First-principles data

Calculations on La14InSn (P4/mmm) with DFT-r2SCAN yield a bulk modulus of 29 GPa.
Calculations on Rh3Zn7 (C2/m) with DFT-r2SCAN yield a shear modulus of elasticity of 60.1 GPa, an E of 160 GPa, a ν of 0.33, a crystal density of 9.43 g/cm^3, a B of 153 GPa and a universal anisotropy factor A_U of 1.2.
Calculations on wurtzite beryllium telluride with DFT-HSE06 yield an optical dielectric constant of 6.73, a refractive index n of 2.60, a birefringence δ of 0.035, a normal-incidence reflectance below the band gap of 0.197 and an α_e of 7.10 Å³ per formula unit. Measurements on BeTe (F-43m) find a refractive index of 2.65 (at 589 nm). Measurements on BeTe (zinc blende, F-43m) find an electronic permittivity of 7 (298 K, infrared reflection).
With DFT (LDA), we obtain for a (100)-oriented TiNbO4 surface (Pmma) (7.8 Å thick) (remark: doubtful: it includes the strain energy of another functional's geometry) a surface energy of 0.75 J/m².
With DFT-r2SCAN, we obtain for TiWAlC (P-3m1) a V/N of 13.4 A^3/atom.
Calculations on Mn3Ta5 (P4/mmm) with WC yield an electronic density of states near the Fermi level (within about 0.2 eV) of 0.376 states/eV per atom.
Calculations on LaRu2Si2N (I4/mmm) (uniaxially strained by -1.5% along [110]) with DFT-PBEsol yield a min. optical phonon freq. at Γ (imag. as negative) of 83.88 cm⁻¹.
With DFT-PBEsol, we obtain for Ag3GeF7 (R3m) (uniaxially strained by +3% along [11-20]) a strain energy per atom of 1.124 meV atom⁻¹ and a σ_uniaxial (tensile > 0) of 0.906 GPa.
Calculations on Sc3YAlN5 (I4mm) with RS-DDH yield a computed energy gap of 0.91 eV.
With r2SCAN+rVV10 with HSE06 band edges, we obtain for an orthorhombic Sr2Si(100)/calcium ferrite-type SrIn2O4(001) heterostructure a valence-band edge of the film above that of the substrate of 3.63 eV and a conduction-band edge of the film above that of the substrate of 0.93 eV.
With r2SCAN+rVV10, we obtain for Ba5LaTe6 (C2/m) a mean Bader charge on barium atoms of 1.36 e, a mean Bader charge on lanthanum atoms of 1.72 e and a mean Bader charge on tellurium atoms of -1.42 e.
With r2SCAN+rVV10, we obtain for C22H12S (P2_1) a V/N of 9.4 A^3/atom. As measured, it has a volume of 9.98 Å³/atom (298 K, diffraction).
With r2SCAN+rVV10, we obtain for Lu(SH)S (Cmc2_1) a computed minimum direct band gap of 2.90 eV.
Calculations on y-yttrium disilicate (+4.5% shear, axes [001] and [010]) with DFT-r2SCAN yield a mean nearest-neighbour (NN) spacing of 1.726 Å, a minimum first-shell coordination distance d_min of O of 1.607 Å and a distance from O to its farthest first-shell neighbor of 1.679 Å.
With DFT-r2SCAN, we obtain for Na2CdGeSe4 (I-42m) a static dielectric constant of 15.5.
Calculations on Ti3Rh4Cu (P4/mmm) with DFT-r2SCAN yield a real part of the dielectric function at 633 nm of 10 and an imaginary part of the relative permittivity at 633 nm of 24.